With r²SCAN+rVV10, we obtain for hexagonal GdH2I4Y [P-6m2, #187] a shear modulus G of 16.2 GPa, a Young modulus of 40.5 GPa, a Poisson's ratio (μ) of 0.25, a crystallographic density Dx of 5.85 g/cm³, a bulk modulus of elasticity of 22.9 GPa and a Ranganathan–Ostoja-Starzewski anisotropy index of 3.5.
Calculations on MgAu2O4 [I41] with r2SCAN yield a shear modulus G of 59 GPa and a Young modulus of 151 GPa.
With r2SCAN, we obtain for hexagonal BeLaSi [P6_3/mmc, #194] a shear modulus G of 70 GPa and a Young modulus of 164 GPa.
Calculations on cubic Mn5PdS8 [F-43m, #216] with r2SCAN yield a shear modulus G of 21 GPa and a Young modulus of 58 GPa.
With r2SCAN, we obtain for triclinic NbO5Te [P1, #1] a shear modulus G of 68.6 GPa, a Young modulus of 171 GPa, a Poisson's ratio (μ) of 0.24, a crystallographic density Dx of 5.70 g/cm³, a bulk modulus of elasticity of 101 GPa and a Ranganathan–Ostoja-Starzewski anisotropy index of 1.8.
With r²SCAN+rVV10, we obtain for Fr6Te2S [P-62m] a shear modulus G of 7 GPa and a Young modulus of 18 GPa.
With r2SCAN, we obtain for monoclinic Mg2MnS6Ti2 [C2/m, #12] a shear modulus G of 45.0 GPa, a Young modulus of 112 GPa, a Poisson's ratio (μ) of 0.24, a crystallographic density Dx of 3.26 g/cm³ and a bulk modulus of elasticity of 72.3 GPa.
With r2SCAN, we obtain for orthorhombic TcU2 [Cmmm, #65] a shear modulus G of 44 GPa and a Young modulus of 120 GPa.
Calculations on tetragonal N2SbTh2 [I4/mmm, #139] with r2SCAN yield a shear modulus G of 38 GPa and a Young modulus of 97 GPa.
Calculations on BaCuAuP [P4/nmm] with r2SCAN yield a shear modulus G of 25.2 GPa, a Young modulus of 66.8 GPa, a Poisson's ratio (μ) of 0.33, a crystallographic density Dx of 7.96 g/cm³, a bulk modulus of elasticity of 64.2 GPa and a Ranganathan–Ostoja-Starzewski anisotropy index of 1.0.
Calculations on monoclinic Co3CrO8 [Cc, #9] with r²SCAN+U yield a shear modulus G of 77.0 GPa, a Young modulus of 199 GPa, a Poisson's ratio (μ) of 0.29, a crystallographic density Dx of 5.13 g/cm³, a bulk modulus of elasticity of 159 GPa and a Ranganathan–Ostoja-Starzewski anisotropy index of 0.16.
With r2SCAN, we obtain for cubic Fr3IO [Pm-3m, #221] a shear modulus G of 9 GPa and a Young modulus of 23 GPa.
With r2SCAN, we obtain for rhombohedral chromium diboride (CrB2) [R-3m, #166] a shear modulus G of 210 GPa and a Young modulus of 486 GPa. Experimentally, CrB2 (P6/mmm) has a shear modulus of 175 GPa (single crystal, 300 K, rectangular parallelepiped resonance) and a Young's modulus of 540 GPa.
Calculations on cubic CaCo6Y12 [Im-3, #204] with r2SCAN yield a shear modulus G of 20.8 GPa, a Young modulus of 53.4 GPa, a Poisson's ratio (μ) of 0.28, a crystallographic density Dx of 4.96 g/cm³, a bulk modulus of elasticity of 40.6 GPa and a Ranganathan–Ostoja-Starzewski anisotropy index of 0.01.
With r²SCAN+rVV10, we obtain for rhombohedral As2Ca4Ga2Te3 [R-3m, #166] a shear modulus G of 32 GPa and a Young modulus of 79 GPa.
With r2SCAN, we obtain for LiNbO3-type LiO3Re a shear modulus G of 92 GPa.
With r²SCAN+rVV10, we obtain for tetragonal Hg2ScSn [I4/mmm, #139] a shear modulus G of 26 GPa and a Young modulus of 70 GPa.
Calculations on monoclinic gold(III) phosphate (AuPO4) [C2/c, #15] with r2SCAN yield a shear modulus G of 19 GPa and a Young modulus of 47 GPa.
With r2SCAN, we obtain for tetragonal MnNi2 [P4/mmm, #123] a shear modulus G of 97 GPa and a Young modulus of 246 GPa.
Calculations on orthorhombic La6Si2Zn [Immm, #71] with r2SCAN yield a shear modulus G of 22 GPa and a Young modulus of 54 GPa.
With r2SCAN, we obtain for orthorhombic In2Pd3Pt3 [Pmmm, #47] a shear modulus G of 51.7 GPa, a Young modulus of 142 GPa, a Poisson's ratio (μ) of 0.37, a crystallographic density Dx of 14.6 g/cm³, a bulk modulus of elasticity of 188 GPa and a Ranganathan–Ostoja-Starzewski anisotropy index of 1.2.
Calculations on rhombohedral CuInSTe [R3m, #160] with r²SCAN+rVV10 yield a shear modulus G of 17.1 GPa, a Young modulus of 46.8 GPa, a Poisson's ratio (μ) of 0.37, a crystallographic density Dx of 5.49 g/cm³, a bulk modulus of elasticity of 60.8 GPa and a Ranganathan–Ostoja-Starzewski anisotropy index of 1.7.
With r2SCAN, we obtain for tetragonal Ba2Cu3Ge4In [P-4m2, #115] a shear modulus G of 37.6 GPa, a Young modulus of 94.8 GPa, a Poisson's ratio (μ) of 0.26, a crystallographic density Dx of 6.81 g/cm³, a bulk modulus of elasticity of 66.3 GPa and a Ranganathan–Ostoja-Starzewski anisotropy index of 0.46.
With r²SCAN+U, we obtain for tetragonal CrMoO4 [I4_1md, #109] a shear modulus G of 113 GPa, a Young modulus of 291 GPa, a Poisson's ratio (μ) of 0.29, a crystallographic density Dx of 5.53 g/cm³, a bulk modulus of elasticity of 226 GPa and a Ranganathan–Ostoja-Starzewski anisotropy index of 1.1.